First-principles data

1. RhSe in P63/mmc: DFT (r2SCAN) magnetization M 0.00 μ_B/atom
2. HfMoVC2 in R3m: SevenNet-0 (machine-learned potential) formation energy per atom -0.48 eV per atom
3. RbInO2 in P63/mmc: hybrid DFT (HSE06) computed minimum direct band gap 3.84 eV
4. Pt3Al in I4/mcm: DFT-PBEsol bulk modulus 250 GPa
5. Th2MnAl4 in Cmcm: DFT (r2SCAN) mass density 6.68 g cm⁻³, formation energy with respect to competing phases 50 meV per atom, cohesive energy E_c 4.61 eV per atom, electronic DOS g(E_F) 0.44 per eV per atom
6. RhAl3 in Pm-3m: MACE-MPA-0 (machine-learned potential) bulk modulus 147 GPa
7. HfTiNbN3 in I4mm: LAK computed bandgap energy 0.00 eV
8. ordered Ba0.5Sr0.5At2 in Pm: r2SCAN+rVV10 mass density 6.14 g cm⁻³, formation energy with respect to competing phases 22 meV per atom
9. AlN in Fm-3m: G₀W₀@r2SCAN minimum direct gap from r²SCAN-based G₀W₀ 8.00 eV, minimum direct gap minus fundamental gap from G0W0 on top of r2SCAN 1.11 eV; vs experiment: AlN (F-43m): smallest direct gap 5.93 eV (film, spectroscopic ellipsometry)
10. ordered CdS0.5Se0.25Te0.25 in P3m1: DFT-PBE formation energy per atom -0.57 eV per atom
11. fluorite-type PtAl2 in Fm-3m, +1.5% biaxial strain in the (110) plane: DFT-PBEsol lowest zone-center optical phonon frequency (negative if imaginary) 226.7 cm-1, electron-phonon coupling parameter 0.413, mean free path of electrons at 300 K 13.10 nm
12. α-quartz SiO2 in P3221, +3.6% biaxial strain in the (0001) plane, other dimensions held: HSE06@PBE computed bandgap energy 7.44 eV; vs experiment: unstrained SiO2 (quartz, P3121): band gap 9.0 eV (approximate)
13. AlWCN in P3m1: DFT (r2SCAN) V/N 11.8 Å3/atom
14. Y2B3C2 in Cmmm: DFT (r2SCAN) mass density 4.59 g cm⁻³, formation energy with respect to competing phases 3 meV per atom, cohesive energy E_c 6.61 eV per atom, electronic DOS g(E_F) 0.29 per eV per atom
15. ErCuH in R-3m: DFT (r2SCAN) mass density 8.76 g cm⁻³, formation energy with respect to competing phases 162 meV per atom, electronic DOS g(E_F) 0.45 per eV per atom
16. Re (10-12) twin with Be and Si: PBE excess energy per unit grain boundary area -0.486 J m-2, ideal work of separation 5.72 J m-2, grain boundary embrittling potency 0.447 eV per solute